DFT results

With PBEsol, harmonic, we obtain for ScAuSi [F-43m] (element: Au) a ratio of the lowest phonon gap's upper edge to its lower (1 if there is no gap) by PBEsol of 1.71, a zero-point energy by PBEsol of 37.2 meV per atom, a vibrational entropy at 298 K by PBEsol of 91.2 J/(mol K), a mean frequency of Au's vibrations by PBEsol of 101 cm⁻¹, a mean force constant of Au by PBEsol of 153 N/m and a root-mean-square displacement of Au along one axis at 0 K by PBEsol of 0.0321 Å.

Calculations on PbThSe [P4/nmm] with PET-MAD, harmonic, on a structure that the potential relaxed and DFT didn't yield a ratio of the lowest phonon gap's upper edge to its lower (1 if there is no gap) by a learned potential of 1, a zero-point energy by a learned potential of 18.0 meV per atom and a vibrational entropy at 298 K by a learned potential of 139.5 J/(mol K).

With r2SCAN+D4, harmonic, we obtain for GaO(OH) [R3m] a ratio of the lowest phonon gap's upper edge to its lower (1 if there is no gap) by r2SCAN of 1.04, a zero-point energy by r2SCAN of 129.6 meV per atom, a vibrational entropy at 298 K by r2SCAN of 50.0 J/(mol K) and a harmonic heat capacity at 298 K by r2SCAN of 57.6 J/(mol K). Experiment gives GaO(OH) (Pnma) a standard entropy of 51.6 J/(mol K) (298.15 K, low-temperature heat capacity calorimetry).

Calculations on 2H-copper gallium oxide (CuGaO2) with PET-OMAD-S (machine-learned potential) yield an entropy at 298.15 K of 87.60 J/(mol K). In experiments on CuGaO2 (R-3m), the standard entropy is 83.3 J/(mol K) (298 K).